Co3Ga in Pm-3m; SevenNet-l3i5 (machine-learned potential); atomic volume: 11.6 Å3/atom
Na2V(CO3)(SO4) in P21/m; r2SCAN+U; atomic volume: 13.0 Å3/atom
Na3PaS4 in P2/c; DFT (r2SCAN); atomic volume: 23.1 Å3/atom
Cs4Li4PoTe3 in I4mm; r2SCAN+rVV10; atomic volume: 35.1 Å3/atom
BeCu2GeS4 in Fmm2; DFT (r2SCAN); atomic volume: 17.1 Å3/atom
Si2Te3 in P-31m; rVV10; atomic volume: 29.2 Å3/atom
MgFe3(P2O7)2 in P21/c; r2SCAN+U; atomic volume: 10.9 Å3/atom
CaPtGe in Imm2, pressurized to 3 GPa; hybrid DFT (HSE06); atomic volume: 19.2 Å3/atom; vs measured: CaPtGe (Pnma) at ambient pressure: volume 19.59 Å³/atom (diffraction)
Y2Sc2Sn2O in I4/mmm; DFT (r2SCAN); atomic volume: 22.1 Å3/atom
Ba5In4Bi5 in P4nc; r2SCAN+rVV10; atomic volume: 36.4 Å3/atom
Al6P3AsSb2 in P3m1, uniaxial strain ∥ [0001]: +0.5%; DFT (r2SCAN); atomic volume: 23.8 Å3/atom
Ba3Bi2Sb4 in C2/m; r2SCAN+rVV10; atomic volume: 37.2 Å3/atom
SrSnAs in P4/nmm; r2SCAN+rVV10; atomic volume: 29.8 Å3/atom
Al2Sn3F12 in R3c; DFT (r2SCAN); atomic volume: 15.1 Å3/atom
Pt3Ag in R-3m; EAM (force field); atomic volume: 15.3 Å3/atom; vs measured: Pt3Ag (Pm-3m): volume 14.83 Å³/atom (diffraction)
LaYNi2Si2 in P-3m1; DFT (r2SCAN); atomic volume: 19.3 Å3/atom
W2IrNi in P4/mmm; DFT-PBEsol; atomic volume: 13.9 Å3/atom
CuBS2 in P-1; DFT (r2SCAN); atomic volume: 18.3 Å3/atom
Pd5PbSe2 in I4/mmm; r2SCAN+rVV10; atomic volume: 18.4 Å3/atom
ordered MgS0.25Te0.75 in Cm; PET-OMat-S (machine-learned potential); atomic volume: 31.3 Å3/atom
BeZnTe2 in Pmn21, +2.4% uniaxial strain along [001]; DFT (r2SCAN); atomic volume: 25.7 Å3/atom
Rn in Im-3m; BEEF-vdW; atomic volume: 81.1 Å3/atom
Fe2IrCu in P4/mmm; DFT (r2SCAN); atomic volume: 12.9 Å3/atom
CdAs2 in I4122; DFT-PBEsol; atomic volume: 24.6 Å3/atom
Co8Ge in I4/mmm; DFT-PBEsol; atomic volume: 10.7 Å3/atom
C12H6N4O2S2 in P21/c; r2SCAN+rVV10; atomic volume: 11.1 Å3/atom
antifluorite Mg2Ge in Fm-3m; PBE+D3; atomic volume: 21.1 Å3/atom
AmBr3 in P63/m; hybrid DFT (HSE06); atomic volume: 29.8 Å3/atom
Cu2CdSn3S8 in R-3m; DFT (r2SCAN); atomic volume: 21.9 Å3/atom
face-centered cubic Ar; r2SCAN+D3(BJ)-ATM+SOC; atomic volume: 37.3 Å3/atom
ZrRu6Ga5 in Cmmm; DFT (r2SCAN); atomic volume: 14.1 Å3/atom
alpha-BeCl2 in Ibam; r2SCAN+D4; atomic volume: 22.3 Å3/atom; vs measured: volume 22.58 Å³/atom (diffraction)